Simulation summary

[rev-vdW-DF2] W2S3Te (No. 12), 2D form, 2 ML: computed lowest direct band-gap energy E_dir = 1.495 eV
[r2SCAN meta-GGA] AlTaO4 (I41/a), at 600 K: phononic part of the thermal conductivity for heat flow along the crystallographic a axis = 5.0 W m⁻¹ K⁻¹, b-axis lattice thermal conductivity = 5.0 W m⁻¹ K⁻¹, c-axis lattice thermal conductivity = 4.2 W m⁻¹ K⁻¹
[r2SCAN meta-GGA] CoNi3 (No. 25): saturation magnetization = 1.13 T, spin polarization at the Fermi level = -79 % [observed: CoNi3 (alloy, Fm-3m): saturation moment per atom 0.9625 μB (magnetic induction)]
[r2SCAN meta-GGA] perovskite CaNiH3, spin-orbit: if heavy: ρ(300 K) for 8 nm × 8 nm wire (r2SCAN, SOC-corrected where applicable) = 5.9 μΩ cm
[DFT (PBEsol)] Y5P4S (No. 87): ΔHf = -1.84 eV atom⁻¹
[r2SCAN meta-GGA] hexagonal Sc3In: atomic volume = 23.2 A^3/atom [observed: volume 23.13 Å³/atom (diffraction)]
[HSE06 hybrid DFT] anti-B-sesquioxide-type Mg3N2, neutral V_Mg (site 4 of 5), simulation box of 45 atoms: computed widest DOS gap near the Fermi level EF = 1.678 eV, computed electronic gap between occupied and empty levels = 0.000 eV, total spin moment ms of the cell = 2 Bohr magnetons, largest single-site spin moment (m_max) = 0.430 Bohr magnetons [observed: undoped Mg3N2 (anti-bixbyite, Ia-3): band gap 2.8 eV]
[r2SCAN meta-GGA] Pd2InF8 (C2/m), -1% uniaxial strain along [010]: min. optical phonon freq. at Γ (imag. as negative) = 66.87 cm-1
[r2SCAN+rVV10] C7H8N2OS2 (No. 2): electric field gradient Vzz at O = 13.7 ×10²¹ V/m², O quadrupolar asymmetry parameter ηQ = 0.07, magnitude of the O quadrupole coupling constant = 8.50 MHz, maximum oxygen nuclear quadrupole resonance (NQR) frequency = 2.55 MHz
[r2SCAN meta-GGA] SrIr6Ge3Si (No. 187): unscreened Drude plasma frequency ħω_p = 3.45 eV, lowest plasmon excitation energy = 20.23 eV, solar absorptance of an opaque sample = 47 %, VLT (10 nm film) = 23 %, spectral extent of optical hyperbolicity = 0.00 eV, mean imaginary part of the interband dielectric function from 800 to 2500 nm = 29
[r2SCAN meta-GGA] Mn8Si (No. 11): ΔHf = -0.10 eV atom⁻¹
[r2SCAN meta-GGA] BaRhIn3 (Pnma): Ba 5d projected DOS at the Fermi level (states/eV per Ba atom) = 0.55, Rh 4d projected DOS at the Fermi level (states/eV per Rh atom) = 0.56, In 5s projected DOS at the Fermi level (states/eV per In atom) = 0.052, In 5p projected DOS at the Fermi level (states/eV per In atom) = 0.42
[r2SCAN meta-GGA] monoclinic HfO2 (P21/c), Mg on Hf's site: metastable (0/−) thermodynamic transition level above the valence band edge = 0.58 eV, metastable (−/2−) thermodynamic transition level above the valence band edge = 0.37 eV
[r2SCAN meta-GGA] SrPd2Zn2 (No. 139): K0 = 80 GPa
[DFT (PBEsol)] CuIr3 (No. 65): largest Cu–ligand distance in the first coordination shell = 2.685 Å
[HSE06 hybrid DFT] GaAl7O12 (R-3), interstitial Al (remark: further charges may be stable): (+/0) thermodynamic transition level above the valence band edge = 7.40 eV, (+/0) thermodynamic transition level below the conduction band edge = 0.05 eV